| Crystal | Space group | Case | Method | Volume [Å³/atom] | experiment |
|---|---|---|---|---|---|
| BaClI | #129 | - | PET-OMAD-S (machine-learned potential) | 34.3 | - |
| In2PSb | #166 | - | PET-OMat-S (machine-learned potential) | 25.1 | - |
| K2GeO3 | Cmc21 | - | r2SCAN+U | 18.1 | - |
| Mg3ZnTe4 | #121 | - | r2SCAN | 32.5 | - |
| BaIn4I6 | C2/m | - | r2SCAN+rVV10 | 44.4 | - |
| fcc Sr | - | - | MACE-MPA-0 (machine-learned potential) | 54.8 | volume 56.32 Å³/atom (diffraction) |
| TaTc2As | Fm-3m | - | r2SCAN | 14.9 | - |
| Ti3P4 | #220 | - | r2SCAN | 14.8 | - |
| wurtzite CdTe | P63mc | - | PBE | 35.9 | CdTe (F-43m): volume 34.01 Å³/atom (diffraction) |
| Cs2PtF6 | #164 | - | r2SCAN | 18.7 | - |
| antifluorite Rb2S | #225 | at 6 gigapascals | r2SCAN | 31.6 | Rb2S (Fm-3m) at ambient pressure: volume 37.31 Å³/atom (diffraction) |
| AlGa3P4 | #215 | - | PBEsol | 20.2 | - |
| calcite-type MgCO3 | - | - | PBEsol | 9.3 | volume 9.31 Å³/atom (297 K, diffraction) |
| B2NP | #38 | uniaxially strained by -4.5% along [100] | PET-MAD-S 1.6+D3(BJ) (machine-learned potential) | 10.2 | - |
| ZrPtGe | #216 | - | PBEsol | 19.2 | ZrPtGe (Pnma): volume 16.91 Å³/atom (295 K, diffraction) |
| GdHg2Tl | #225 | - | r2SCAN | 25.0 | - |
| MgMoN2 | P63/mmc | +2% biaxial strain in the (0001) plane | PBE | 10.3 | unstrained MgMoN2 (P63/mmc): volume 9.68 Å³/atom (298 K, diffraction) |
| TiCl2 | #225 | - | r2SCAN | 20.5 | - |
| BiI3 | #167 | - | PBE | 44.8 | BiI3 (R-3): volume 42.23 Å³/atom (diffraction) |
| CdCl2-type CdBr2 | #166 | - | r2SCAN+D3(BJ) | 28.9 | - |
| La2Y2OsBr4 | C2/c | - | r2SCAN | 31.4 | - |
| GaAs | - | uniaxially strained by -1.2% along [110] | GFN1-xTB (tight binding) | 24.0 | unstrained GaAs (F-43m): volume 22.59 Å³/atom (diffraction) |
| HfSiC2 | R3m | - | rev-vdW-DF2 | 13.2 | - |
| TiO | #187 | - | PET-MAD-S 1.6 (machine-learned potential) | 9.6 | TiO (Fm-3m): volume 9.11 Å³/atom (diffraction) |
| rhombohedral Al4C3 | - | uniaxially strained by +1.5% along [0001] | LDA | 11.4 | unstrained Al4C3 (R-3m): volume 11.42 Å³/atom (diffraction) |
| SiGe | #187 | - | BLYP | 23.5 | - |
| LiBiBeO3 | #2 | - | r2SCAN | 13.9 | - |
| PbMnO3 | #146 | - | r2SCAN+U | 13.3 | - |
| Na2(BF4)(BH4) | #111 | - | r2SCAN | 10.9 | - |
| Na2CuAlP2 | #72 | - | vdW-DF3-opt2 | 17.9 | - |
| MgZnO2 | #31 | - | rigid-ion Morse (force field) | 12.4 | - |
| Tl2Ba3O5Br2 | #139 | - | HSE06 | 21.1 | - |